DFT results

Ti₂NiCu₃ in Fddd | r²SCAN | E_hull 77 meV per atom | cohesive energy of the solid 4.43 eV per atom | density of states at the Fermi level 0.28 per eV per atom | Sommerfeld parameter γ from the bare DOS at EF 4.02 mJ/(mol K²) | D_calc 7.46 g/cc
MgHg₂ in I4/mmm | r²SCAN | E_hull 19 meV per atom | cohesive energy of the solid 1.01 eV per atom | density of states at the Fermi level 0.25 per eV per atom | Sommerfeld parameter γ from the bare DOS at EF 1.80 mJ/(mol K²) | D_calc 10.84 g/cc | ΔHf (incl. SOC) -0.184 eV per atom; vs experiment: formation enthalpy = -60.5 kJ/mol (298 K, Knudsen effusion mass spectrometry)
Ba4IrAu in I4/mcm | r²SCAN | E_hull 27 meV per atom | cohesive energy of the solid 3.50 eV per atom | density of states at the Fermi level 0.50 per eV per atom | Sommerfeld parameter γ from the bare DOS at EF 7.08 mJ/(mol K²) | D_calc 6.71 g/cc | ΔHf (incl. SOC) -0.372 eV per atom
HfPtZn₂ in F-43m | r²SCAN | E_hull 79 meV per atom | cohesive energy of the solid 4.36 eV per atom | density of states at the Fermi level 0.40 per eV per atom | Sommerfeld parameter γ from the bare DOS at EF 3.72 mJ/(mol K²) | D_calc 13.19 g/cc | ΔHf (incl. SOC) -0.609 eV per atom
BaRh₄As₂ in P4₂/mnm | r²SCAN | E_hull 115 meV per atom | cohesive energy of the solid 4.77 eV per atom | density of states at the Fermi level 0.69 per eV per atom | Sommerfeld parameter γ from the bare DOS at EF 11.41 mJ/(mol K²) | D_calc 9.48 g/cc
SrIr₂Zn₉ in I4₁/amd | r²SCAN | E_hull 0.0 meV per atom | cohesive energy of the solid 2.74 eV per atom | density of states at the Fermi level 0.37 per eV per atom | Sommerfeld parameter γ from the bare DOS at EF 10.4 mJ/(mol K²) | D_calc 9.12 g/cc | ΔHf (incl. SOC) -0.295 eV per atom
AgTe5 in Cmcm | r2SCAN+rVV10 | E_hull 22 meV per atom | cohesive energy of the solid 2.61 eV per atom | density of states at the Fermi level 0.53 per eV per atom | Sommerfeld parameter γ from the bare DOS at EF 7.44 mJ/(mol K²) | D_calc 7.03 g/cc | ΔHf (incl. SOC) 0.001 eV per atom
LaNi₂P₂ in I4/mmm | r²SCAN | E_hull 14 meV per atom | cohesive energy of the solid 5.06 eV per atom | density of states at the Fermi level 0.61 per eV per atom | Sommerfeld parameter γ from the bare DOS at EF 7.20 mJ/(mol K²) | D_calc 6.59 g/cc; vs experiment: Sommerfeld coefficient = 7.4 mJ/(mol K²) (at low temperatures, from the heat capacity, on a polycrystal)
La2PtAl in Amm2 | r²SCAN | E_hull 73 meV per atom | cohesive energy of the solid 5.09 eV per atom | density of states at the Fermi level 1.01 per eV per atom | Sommerfeld parameter γ from the bare DOS at EF 9.56 mJ/(mol K²) | D_calc 7.64 g/cc | ΔHf (incl. SOC) -0.804 eV per atom
Y5Mg in P4/mmm | r²SCAN | E_hull 34 meV per atom | cohesive energy of the solid 3.72 eV per atom | density of states at the Fermi level 1.03 per eV per atom | Sommerfeld parameter γ from the bare DOS at EF 14.58 mJ/(mol K²) | D_calc 4.12 g/cc
Sc₃Zr₂TiN₆ in C2/m | r²SCAN | E_hull 28 meV per atom | cohesive energy of the solid 6.81 eV per atom | density of states at the Fermi level 0.28 per eV per atom | Sommerfeld parameter γ from the bare DOS at EF 7.9 mJ/(mol K²) | D_calc 5.51 g/cc
copper (Cu) | r²SCAN | E_hull 0.0 meV per atom | cohesive energy of the solid 3.89 eV per atom | density of states at the Fermi level 0.28 per eV per atom | Sommerfeld parameter γ from the bare DOS at EF 0.67 mJ/(mol K²) | D_calc 9.22 g/cc; vs experiment: cohesive energy = 81.2 kcal/mol (at 0 K), Sommerfeld coefficient = 0.695 mJ/(mol K²) (critically evaluated literature value), density = 8.96 g/cm³ (cubic, 298 K)